| Compound | Symmetry | Case | Method | Remark | Result | measured |
|---|---|---|---|---|---|---|
| chalcopyrite GaAlP2 | - | - | PBEsol | without LO-TO splitting | highest Γ-point phonon frequency 439 cm^-1 | - |
| Sc3Ti2Pt3C | P63/mcm | - | r2SCAN | - | volume 16 Å³/atom | - |
| B2 CoAl | Pm-3m | +0.75% biaxial strain in the (111) plane | LDA | - | DOS within ~0.2 eV of E_F 0.444 states/eV per atom; ⟨v_F⟩ 3.188 10⁵ m/s; elastic strain energy 1.670 meV/atom; average in-plane stress (σ_xx + σ_yy)/2 (tensile > 0) 3.485 GPa | - |
| Fe2GaMoO6 | R3 | - | r2SCAN+U | - | lowest energy among non-FM spin configurations, referenced to FM -191 meV per magnetic atom | - |
| Hf3GeO8 | P2/m | under an applied pressure of 3 GPa | PET-MAD-S 1.6 (machine-learned potential) | - | volume 12 Å³/atom | - |
| Li6BeAlSi | P-6m2 | - | r2SCAN | - | volume 14 Å³/atom | - |
| epsilon-FeO(OH) | Pmn21 | - | r2SCAN+rVV10 | - | max. atomic moment 3.76 Bohr magnetons; J_s 0.00 T; lowest energy among non-FM spin configurations, referenced to FM -293 meV per magnetic atom | FeO(OH) (goethite, Pnma): ordered moment = 3.8 μB (for Fe); FeO(OH) (α, goethite, Pnma): saturation magnetisation = 0.0025 T (298 K, approximate, weak ferromagnetism of antiferromagnet) |
| NiMn2OsO6 | P1 | - | r2SCAN+U | - | crystal density 7.14 g cm⁻³; DOS at the Fermi level 0.103 per eV per atom | - |
| fluorite CdF2 | Fm-3m | - | PBEsol | - | volume 13 Å³/atom | volume = 13.03 Å³/atom (diffraction) |
| RaCO3 | R3m | - | r2SCAN | - | ε(0) 8 | - |
| rock salt NaF | - | ε_[110] = -1%, uniaxial | r2SCAN+D4 | - | CBM effective mass 0.57 m0 | - |
| LuCuSe2 | P-4n2 | - | r2SCAN+D4 | - | formation energy per atom -1.3 eV per atom | - |
| La2TmMg | P4/mmm | - | PBE | - | crystal density 6.07 g cm⁻³; ΔE vs. competing phases 70 meV/atom; DOS at the Fermi level 1.39 per eV per atom | - |
| LaBi3O4S2 | C2/m | - | at 0 K, the Pockels tensor | - | largest component of the clamped Pockels tensor 0.00 pm/V; maximum clamped n³r/ε (ε along the applied field) 0.00 pm/V; constant-strain EO figure of merit n³r in the most favorable direction 0.0 pm/V | - |
| K2Nb5O9 | P4/mmm | - | r2SCAN | - | crystal density 5.52 g cm⁻³; ΔE vs. competing phases 12 meV/atom; crystal binding energy relative to isolated atoms 6.28 eV per atom; DOS at the Fermi level 0.23 per eV per atom | - |
| SrAg2Sn2 | I4/mmm | - | PBE | - | formation energy per atom -0.4 eV per atom | - |